Simulation summary

Calculations on Th on Sr's site in Rb2SrThS4 (space group P2/m) (in the growth that favours it most) with r²SCAN+rVV10 with HSE06 band edges (remark: further charges may be stable) yield a formation energy for E_F in the middle of the band gap of -1.98 eV.

With r2SCAN, we obtain for IrPtAgO6 (space group P-31c, trigonal) (at a temperature of 600 K) a median velocity of phonons carrying heat along the worst-conducting direction of 1.3 km s⁻¹ and a median lifetime of the phonons responsible for heat conduction along the hardest heat-flow direction of 8.9 ps.

Calculations on K2SnSb2Se6 (space group P-3) with r²SCAN+rVV10 yield an ab-plane hole mass of 0.79 m0 and a hole effective mass along c of 5.1 m0.

With r2SCAN, we obtain for Zn2Pt2La3Si4 (space group Immm, orthorhombic) an EFG V_zz (Zn) of -3.77 ×10²¹ V/m², a η_Q(Zn) of 0.02, a Zn quadrupolar coupling magnitude of 11.1 MHz and a Zn NQR frequency ν_NQR (highest line) of 3.33 MHz.

Calculations on R32 Ni3Se2(11-20) on R-3m ScAlCO(01-12), fit 2 with r²SCAN+rVV10 yield a shortest interatomic distance across the interface of 1.89 angstrom and an interface dipole (ID) of 1.38 eV.

With revPBE+D3, we obtain for Ruddlesden-Popper TiSr2O4 (space group I4/mmm, tetragonal) a formation energy of -3.1 eV atom⁻¹. In the lab, it shows a formation enthalpy of -2288 kJ/mol (298 K, Kubaschewski's thermochemical tables).

With HSE06, we obtain for RbCsBr2F2 (space group Cmcm, orthorhombic) a Debye temperature from elastic constants of 140.1 K.

Calculations on the Hf3Zr–a-Al2O3 interface with r²SCAN with HSE06 band edges (remark: a learned potential made the glass; doubtful) yield a p-type barrier height of 4.768 eV.

Calculations on Pd4Zn3 (space group R-3) with r2SCAN yield an average Bader volume per Pd atom of 16.3 Å^3 and an average Bader volume per Zn atom of 11.1 Å^3.

With r2SCAN, we obtain for Sr2Ag15Zn2 (space group R-3m) an EFG V_zz (Sr) of 1.91 ×10²¹ V/m², a η_Q(Sr) of 0.00, a Sr quadrupolar coupling magnitude of 14.1 MHz, a Sr NQR frequency ν_NQR (highest line) of 2.35 MHz, an EFG V_zz (Zn) of -0.16 ×10²¹ V/m² and a η_Q(Zn) of 0.00.

Calculations on BaMn2As2 (space group I4/mmm) (at 600 K) with r2SCAN yield a κ_L along a in a single 100 nm grain of 1.8 W/(m·K), an intragranular κ_lat along the b axis (grain size 100 nm) of 1.8 W/(m·K) and a c-axis lattice thermal conductivity of a single 100 nm grain of 0.90 W/(m·K).

Calculations on GeSi6 (space group R-3m) with LDA yield a calculated width of the largest electronic gap close to E_F of 0.440 eV and a calculated energy separation between the highest filled and lowest empty states of 0.440 eV.

Calculations on Ga2MoTa3C2 (space group P3m1, trigonal) with HSE06 yield a DOS within ~0.2 eV of E_F of 0.320 states/eV per atom.

Calculations on a (10-11) slab of Al5Rh2 (space group P6_3/mmc, hexagonal) (outermost layer Al, subsurface Al and 2 Rh) with r2SCAN yield a vacuum work function of 4.4 eV.

With r2SCAN, we obtain for MgCuNaSiS4 (space group Pc, monoclinic) a ρ of 2.67 g/cm3, an E_hull (compound itself excluded from the hull) of 21 meV per atom and an E_coh per atom of 3.95 eV atom⁻¹.

With r²SCAN+rVV10, we obtain for a (110) slab of rock-salt CaTe (outermost layer half a layer of CaTe, subsurface CaTe) a surface formation energy of 0.7 J/m².

Calculations on GaInAg2Te4 (space group I-4, tetragonal) with r²SCAN+rVV10 yield an rms displacement of Ag along c at 298 K of 0.177 angstrom, a root-mean-square displacement of silver perpendicular to the c axis at 298 K of 0.179 angstrom, an rms displacement of In along c at 298 K of 0.128 angstrom, a root-mean-square displacement of indium perpendicular to the c axis at 298 K of 0.136 angstrom, an rms displacement of Ga along c at 298 K of 0.122 angstrom and a root-mean-square displacement of gallium perpendicular to the c axis at 298 K of 0.128 angstrom.

Calculations on GaPdSrBa (space group R3m, rhombohedral) with r²SCAN+rVV10 yield a mean atomic volume of 36 Å³/atom.

Calculations on Ti3Cu2O8 (space group C2/m, monoclinic) with r2SCAN yield a 1D u_rms(Cu) at 0 K of 0.042 angstrom, a 1D u_rms(Ti) at 0 K of 0.046 angstrom and a 1D u_rms(O) at 0 K of 0.054 angstrom.

With r²SCAN+rVV10, we obtain for In3ZnNa3Cl8 (space group R-3m, rhombohedral) a distance between the nearest zinc and chlorine atoms of 2.49 angstrom, a distance between the nearest sodium and chlorine atoms of 2.75 angstrom and a distance between the nearest indium and chlorine atoms of 3.14 angstrom.

Calculations on Sn2RhSc (space group Cmcm, orthorhombic) with r2SCAN yield a reflectance at 450 nm of 48 %, a reflectance at 550 nm of 47 %, a reflectance at 633 nm of 50 % and a reflectance at 650 nm of 51 %.

With r²SCAN+rVV10, we obtain for La4BiNS2 (space group Cmcm) an absorptive part of the interband relative permittivity at 3 eV of 7.7 and an absorptive part of the interband relative permittivity at 5 eV of 6.1.

Calculations on SrAl2S4 (space group I422) with HSE06 yield a mean atomic volume of 24 Å³/atom.

With r²SCAN+D4, we obtain for Bi4SiTe7 (space group P-3m1, trigonal) a ρ of 7.22 g/cm3 and an E_hull (compound itself excluded from the hull) of 79 meV per atom.